{"formula": "SrGa(BO3)F2", "sg": "P-62c, No. 190", "xc": "DFT (r2SCAN)", "modulus of rigidity [GPa]": 42, "E [GPa]": 109}
{"formula": "TiFeCo6", "sg": "P4/mmm", "xc": "DFT (r2SCAN)", "maximum ρλ over the transport axes [×10⁻¹⁶ Ω m²]": 13.1, "transport spin polarization [%]": -15}
{"formula": "CsLi2SbS4", "sg": "I-42m, No. 121", "case": "121Sb Mössbauer spectroscopy", "xc": "r2SCAN+rVV10", "isomer shift at Sb nuclei (InSb standard) [mm/s]": 2.76, "nuclear quadrupole coupling constant of antimony [mm/s]": 1.12, "zz component of the Sb electric-field-gradient tensor in its principal axis system [×10²¹ V/m²]": -2.55, "asymmetry parameter of the electric field gradient at Sb": 0.00}
{"formula": "CaLa3Bi2", "sg": "P-4m2", "xc": "r2SCAN+rVV10", "incompressibility [GPa]": 48}
{"formula": "Ba-Pd-Pt compound Ba8PdPt3", "sg": "R-3m, No. 166", "xc": "r2SCAN+rVV10", "electronic density of states N(EF) with SO coupling [per eV per atom]": 0.45}
{"formula": "GeSi2", "sg": "P-3m1, No. 164", "case": "-3% (0001) biaxial strain", "xc": "DFT (r2SCAN)", "lowest zone-center optical phonon frequency (negative if imaginary) [cm^-1]": 81.22, "κl,avg (300 K) [W/mK]": 81.39, "lattice thermal conductivity perpendicular to the c axis at 300 K [W/mK]": 89.61, "lattice contribution to the c-axis thermal conductivity at 300 K [W/mK]": 64.95, "average κL at 300 K (isotopically pure) [W/mK]": 95.50}
{"formula": "ZrNbSi", "sg": "Pnma", "xc": "DFT (r2SCAN)", "remark": "metallic, and in good metals electrons carry most of the heat", "electronic part of the thermal conductivity at 300 K derived from the electrical resistivity via the W–F law [W/mK]": 19, "Pugh's ductility index (B/G)": 1.72, "longitudinal elastic wave velocity (vl) [km s⁻¹]": 6.60, "transverse elastic wave velocity vt [km s⁻¹]": 3.78, "Debye velocity [km s⁻¹]": 4.20, "T_Debye [K]": 476, "minimum lattice thermal conductivity κ_min [W/mK]": 1.1}
{"formula": "Sr2LaNbO6", "sg": "P21/c", "xc": "DFT (r2SCAN)", "pressure coefficient of the band gap dE_g/dP [meV/GPa]": 12.6, "theoretical hydrostatic deformation potential of the gap (dE_g/dlnV) [eV]": -1.67, "theoretical derivative of the smallest direct gap with respect to ln V [eV]": -2.28, "bulk modulus B [GPa]": 132}
{"formula": "Sc-Zr-Ni compound Sc2ZrNi9", "sg": "R-3m, No. 166", "xc": "r2SCAN+SOC", "orbital magnetic moment of scandium with spins along c [Bohr magnetons]": -0.002, "orbital magnetic moment of zirconium with spins along c [Bohr magnetons]": -0.003, "Sc orbital moment for magnetization along the a axis [Bohr magnetons]": -0.002, "Zr orbital moment for magnetization along the a axis [Bohr magnetons]": -0.003}
{"formula": "AgCu2TeSe", "sg": "P2_1/m, No. 11", "xc": "DFT (r2SCAN)", "electronic density of states N(EF) with SO coupling [per eV per atom]": 0.39}
{"formula": "HfGeSe3", "sg": "Pnma, No. 62", "case": "(001) surface", "xc": "r2SCAN+rVV10", "surface IP [eV]": 5.43}
{"formula": "SnSbBS4", "sg": "P21", "case": "holes", "xc": "r2SCAN+SOC", "Seebeck coefficient α for a doping density of 1e+18/cm³ at 300 K [μV/K]": 601, "Seebeck coefficient α for a doping density of 1e+19/cm³ at 300 K [μV/K]": 403, "Seebeck coefficient α for a doping density of 1e+20/cm³ at 300 K [μV/K]": 208, "Seebeck coefficient α for a doping density of 1e+21/cm³ at 300 K [μV/K]": 47}
{"formula": "potassium tetrafluoromanganate(III) (KMnF4)", "sg": "P2_1/c, No. 14", "xc": "r2SCAN+U", "E_hull [meV per atom]": 0.0, "ρ_calc [g/cc]": 3.31}
{"formula": "ZnTi(BO3)2", "sg": "P2_1/c, No. 14", "xc": "DFT (r2SCAN)", "volume [A^3/atom]": 9.4}
{"formula": "SrFeZnGa2", "sg": "P4/mmm", "xc": "DFT (r2SCAN)", "Bader volume averaged over Sr sites [Å3]": 19.5, "Bader volume averaged over Fe sites [Å3]": 15.2, "Bader volume averaged over Zn sites [Å3]": 21.1, "Bader volume averaged over Ga sites [Å3]": 23.2}
{"formula": "Hf-Au compound Hf3Au", "sg": "Pm-3n, No. 223", "xc": "DFT (r2SCAN)", "remark": "metallic, and in good metals electrons carry most of the heat", "Pugh's ductility index (B/G)": 2.04, "longitudinal elastic wave velocity (vl) [km s⁻¹]": 3.86, "transverse elastic wave velocity vt [km s⁻¹]": 2.10, "Debye velocity [km s⁻¹]": 2.34, "T_Debye [K]": 256, "minimum lattice thermal conductivity κ_min [W/mK]": 0.61}
{"formula": "marcasite-type iron diselenide", "sg": "Pnnm, No. 58", "xc": "DFT-PBEsol", "longitudinal acoustic velocity (vL) [km s⁻¹]": 6.09, "shear-wave speed [km s⁻¹]": 3.73, "T_Debye [K]": 484, "experimental value": "Debye temperature = 366 K (calorimetric, near 0 K, from T^3 law)"}
{"formula": "L12 FePd3", "xc": "DFT (r2SCAN)", "max. atomic moment [Bohr magnetons]": 3.57, "saturation magnetic polarisation Js [T]": 0.90, "modulus of the electron spin polarization P(EF) [%]": 48, "energy by which FM order is favored over the best competing order [meV per magnetic atom]": 87, "experimental value": "ordered moment = 2.86 μB (for Fe, ordered alloy, neutron diffraction), saturation moment per atom = 1.06 μB (Cu3Au type, 300 K)"}
{"formula": "Ni2Pt2GeSi", "sg": "P4mm, No. 99", "xc": "DFT (r2SCAN)", "Drude plasma frequency [eV]": 3.65, "rms band velocity at the Fermi level [×10⁵ m/s]": 7.68, "ρ0λ product [×10⁻¹⁶ Ω m²]": 28.8, "ωp,min [eV]": 3.27, "largest principal value of ωp [eV]": 3.82, "product of bulk resistivity and mean free path (ρ0λ) along the optimal axis [×10⁻¹⁶ Ω m²]": 26.7}
{"formula": "marshite (copper(I) iodide)", "xc": "QSGW", "theoretical Eg (direct) [eV]": 3.475, "experimental value": "band gap = 2.95 eV"}
{"formula": "calcium lead sulfide (Ca4PbS5)", "sg": "C2/m, No. 12", "xc": "DFT (r2SCAN)", "electron effective mass along b [m₀]": 0.39, "me* at 18° from a [m₀]": 0.49, "electron m* at 18° relative to the a–b plane normal [m₀]": 0.92}
{"formula": "tantalum vanadium carbide (TaVC)", "sg": "P3m1, No. 156", "xc": "DFT (r2SCAN)", "optical dielectric constant (real part, 633 nm)": 5.0, "absorptive part ε2 of the complex permittivity for 633 nm light": 22}
{"formula": "27R-silicon carbide", "sg": "R3m, No. 160", "case": "-3% strain applied along the [1-100] axis", "xc": "DFT (r2SCAN)", "volume [A^3/atom]": 10.1, "experimental value": "unstrained SiC (27-layer polytype, R3m): volume = 10.34 Å³/atom (diffraction)"}
{"formula": "SbGaSO6", "sg": "P312, No. 149", "xc": "r2SCAN+D3(BJ)", "lowest zone-center optical phonon frequency (negative if imaginary) [cm^-1]": -114.7, "relative permittivity εr (electronic contribution, averaged over directions)": 5.361, "zero-frequency electronic refractive index (directional average)": 2.315}
{"formula": "Ca-Sn-Bi compound Ca2Sn3Bi3", "sg": "P-62m, No. 189", "case": "119Sn Mössbauer spectroscopy", "xc": "r2SCAN+rVV10", "chemical isomer shift of tin relative to SnO2 or CaSnO3 [mm/s]": 2.72, "Sn quadrupole splitting [mm/s]": 0.75, "zz component of the Sn electric-field-gradient tensor in its principal axis system [×10²¹ V/m²]": -8.79, "asymmetry parameter of the electric field gradient at Sn": 0.44}
{"formula": "cobalt indium oxide (Co4InO8)", "sg": "Cm, No. 8", "xc": "r2SCAN+U", "saturation magnetic polarisation Js [T]": 0.085}
{"formula": "Lu-Al compound LuAl", "sg": "Pbcm, No. 57", "xc": "DFT (r2SCAN)", "unscreened free-carrier plasma energy ħω_p [eV]": 2.61, "minimum Drude plasma frequency over polarization directions [eV]": 2.15, "lowest plasmon frequency [eV]": 14.65, "plasmonic FOM (−Re ε/Im ε) at 633 nm": 0.22, "solar absorptance αs (opaque) [%]": 40, "daylight transmission at 10 nm thickness [%]": 25}
{"formula": "TiPd4Pt", "sg": "C2/m", "xc": "DFT (r2SCAN)", "zz component of the Ti electric-field-gradient tensor in its principal axis system [×10²¹ V/m²]": -0.76, "asymmetry parameter of the electric field gradient at Ti": 0.22, "magnitude of CQ(Ti) [MHz]": 4.52, "frequency of the uppermost Ti NQR line [MHz]": 0.965}
{"formula": "Ti-Ni-Ir compound Ti4NiIr3", "sg": "I4/mmm, No. 139", "case": "(001) surface, terminated by a half layer of Ir, with 2 Ti, NiIr, 2 Ti, 2 Ir and 2 Ti beneath", "xc": "DFT (r2SCAN)", "scalar surface stress ½ Tr f (positive if tensile) [N/m]": -1.0}
{"formula": "rubidium indium arsenide (RbInAs)", "sg": "C2/m, No. 12", "xc": "r2SCAN+rVV10 shifted to the HSE06 gap", "theoretical excess of the optical onset over the energy gap [eV]": 0.33, "photon energy at which the direct absorption coefficient reaches 10 μm⁻¹ [eV]": 1.90, "α_direct at λ = 589 nm [per μm]": 14, "ideal solar conversion efficiency of a 0.5 micron thick PV cell without phonon-assisted absorption [%]": 21.3}
{"formula": "LaRh5As2", "sg": "Immm", "xc": "phonons alone in r2SCAN, at 300 K", "r2SCAN electron mean free path at 300 K, including any spin-orbit correction [nm]": 5.2, "resistivity due to electron-phonon scattering at 300 K [uOhm cm]": 36.85}
{"formula": "SrSn(PO4)2", "sg": "C2/c, No. 15", "xc": "DFT (r2SCAN)", "zz component of the Sr electric-field-gradient tensor in its principal axis system [×10²¹ V/m²]": -5.19, "asymmetry parameter of the electric field gradient at Sr": 0.51, "magnitude of CQ(Sr) [MHz]": 38.3, "frequency of the uppermost Sr NQR line [MHz]": 6.24, "zz component of the Sn electric-field-gradient tensor in its principal axis system [×10²¹ V/m²]": -5.39, "asymmetry parameter of the electric field gradient at Sn": 0.39}